First-principles data

Calculations on LaSO$_{3}$Cl (space group #11) with DD-r2SCANH yield a calculated energy gap of 8.14 eV.

With r2SCAN+rVV10, we obtain for Ba$_{3}$PbI$_{2}$ (space group #15) a calculated energy gap of 0.00 eV.

Calculations on NbIrPb (space group #216) (in the NbIrSn lattice) with DFT (r2SCAN) yield a calculated energy gap of 0.98 eV.

With hybrid DFT (HSE06), we obtain for LiBaNpF$_{8}$ (space group #82) a calculated energy gap of 3.08 eV.

Calculations on a random alloy of ZnCrFeO4 (space group Fd-3m) with hybrid DFT (HSE06) yield a calculated energy gap of 3.01 eV.

Calculations on Mg$_{3}$Si$_{2}$B$_{14}$ (space group #6) with hybrid DFT (HSE06) yield a calculated energy gap of 0.44 eV.

With DFT (r2SCAN), we obtain for SrNi$_{9}$P$_{5}$ (space group #194) a calculated energy gap of 0.00 eV.

With hybrid DFT (HSE06), we obtain for Ti$_{2}$CSi MAX phase (ε$_{biax}$ = +0.5% in the (0001) plane) a calculated energy gap of 0.00 eV.

With DFT (r2SCAN), we obtain for Ra$_{4}$NpN$_{5}$ (space group #79) a calculated energy gap of 0.58 eV.

With hybrid DFT (HSE06), we obtain for LaFe$_{2}$Co$_{2}$B (space group #35) a calculated energy gap of 0.00 eV.

Calculations on GdScGe$_{2}$O$_{7}$ (space group #5) with hybrid DFT (HSE06) yield a calculated energy gap of 5.78 eV.

Calculations on NiFeCrO$_{4}$ spinel (space group #91) with r2SCAN+U yield a calculated energy gap of 2.15 eV.

With hybrid DFT (HSE06), we obtain for ZnScIrPt (space group #216) a calculated energy gap of 0.00 eV.

With DFT (r2SCAN), we obtain for Ca$_{6}$Y$_{2}$O (space group #225) (in the Ca$_{6}$Sc$_{2}$O lattice) a calculated energy gap of 0.00 eV.

Calculations on the (100) face of zircon LuVO$_{4}$ (thickness t = 3.5 Å) with HISS+SOC yield a calculated energy gap of 5.72 eV. Experiment gives LuVO4 (I41/amd) an optical gap of 3.76 eV (at an unstated temperature, by optical absorption, on a single crystal).

With hybrid DFT (HSE06), we obtain for Ba$_{2}$SnTe$_{3}$ (space group #164) a calculated energy gap of 1.91 eV.

Calculations on Cs$_{2}$KCuF$_{6}$ (space group #225) (biaxially strained by -2.4% in the (111) plane, cell otherwise fixed) with DFT-PBEsol yield a calculated energy gap of 1.12 eV.

With DFT (r2SCAN), we obtain for EuMgRuH$_{6}$ (space group #216) a calculated energy gap of 0.13 eV.

Calculations on InSe (space group I4/mmm) with r2SCANh yield a calculated energy gap of 0.33 eV. In the lab, InSe (phase not stated) shows a band gap of 1.19 eV (single crystal, 293 K).

Calculations on CO2 (space group R-3m) with HSE06+D3 yield a calculated energy gap of 8.37 eV.

With hybrid DFT (HSE06), we obtain for Ba6Au3O (space group Cmc21) a calculated energy gap of 0.00 eV.

With hybrid DFT (HSE06), we obtain for AgSb$_{2}$PSe$_{2}$ (space group #119) a calculated energy gap of 0.00 eV.

With hybrid DFT (HSE06), we obtain for K2U2O7 (space group P21/c) a calculated energy gap of 3.61 eV.

Calculations on InGa$_{5}$P$_{2}$Sb$_{4}$ (space group #156) (biaxially strained by +1.5% in the (0001) plane, cell otherwise fixed) with DFT (r2SCAN) yield a calculated energy gap of 0.00 eV.

Calculations on Cu6SnWS8 (space group F-43m) with DFT-PBEsol yield a calculated energy gap of 0.45 eV.

Calculations on TlBaAg2Te4 (space group I4mm) with r2SCAN+rVV10 yield a calculated energy gap of 0.00 eV.

With hybrid DFT (HSE06), we obtain for Li$_{2}$B$_{3}$O$_{4}$N (space group #36) a calculated energy gap of 7.59 eV.

Calculations on NiGaSi (space group F-43m) with DFT (r2SCAN) yield a calculated energy gap of 0.00 eV.

Calculations on PH$_{4}$Br (space group #129) with DD-RSH-CAM yield a calculated energy gap of 6.37 eV.

Calculations on BiRhCl$_{6}$ (space group #5) with RS-DDH+SOC yield a calculated energy gap of 3.30 eV.

With hybrid DFT (HSE06), we obtain for Ag$_{3}$TcI$_{2}$Cl$_{6}$ (space group #12) a calculated energy gap of 0.00 eV.

Calculations on BiSbV$_{2}$O$_{8}$ (space group #3) with B3PW91 yield a calculated energy gap of 4.03 eV.